DFT results

formula; space group; system; functional; result; expt.
Mn2B; I4/mcm; -; PET-OMAD-S (machine-learned potential); "lowest optical phonon at the zone centre (negative if imaginary) 242.7 cm⁻¹; mean linear thermal expansion coefficient at 300 K 7.795 10⁻⁶/K; mean Grüneisen parameter at 300 K 1.876; heat capacity at constant pressure at 300 K 59.10 J/(mol K); entropy at 298.15 K 51.69 J/(mol K)"; standard entropy = 66.4 J/(mol K) (tetragonal, 298 K)
Tl3Ca; Pm-3m; -; DFT (PBEsol); "lowest optical phonon at the zone centre (negative if imaginary) 52.36 cm⁻¹; mean linear thermal expansion coefficient at 300 K 27.42 10⁻⁶/K; mean Grüneisen parameter at 300 K 2.144; heat capacity at constant pressure at 300 K 105.12 J/(mol K); entropy at 298.15 K 218.48 J/(mol K)"; -
tetragonal MoBaO4; -; under an applied pressure of 12 GPa; PET-OMAD-S (machine-learned potential); "lowest optical phonon at the zone centre (negative if imaginary) 57.73 cm⁻¹; mean linear thermal expansion coefficient at 300 K 6.288 10⁻⁶/K; mean Grüneisen parameter at 300 K 0.919; heat capacity at constant pressure at 300 K 114.12 J/(mol K); entropy at 298.15 K 135.84 J/(mol K)"; MoBaO4 (I41/a) at ambient pressure: linear thermal expansion coefficient = 8.53 10⁻⁶/K (powder, 298 to 1273 K, high-temperature X-ray diffraction), heat capacity = 114.7 J/(mol K) (298 K), standard entropy = 142 J/(mol K) (precipitated)
layered CoLiO2; -; -; DFT (PBEsol); "lowest optical phonon at the zone centre (negative if imaginary) 247.3 cm⁻¹; mean linear thermal expansion coefficient at 300 K 11.29 10⁻⁶/K; thermal expansion coefficient across the c axis at 300 K 7.959 10⁻⁶/K; thermal expansion coefficient along the c axis at 300 K 17.95 10⁻⁶/K; mean Grüneisen parameter at 300 K 1.388; heat capacity at constant pressure at 300 K 72.84 J/(mol K)"; linear thermal expansion coefficient = 13 10⁻⁶/K (polycrystal, 95% dense, 323 to 673 K, dilatometry), heat capacity = 71.56 J/(mol K) (298.15 K, adiabatic calorimetry)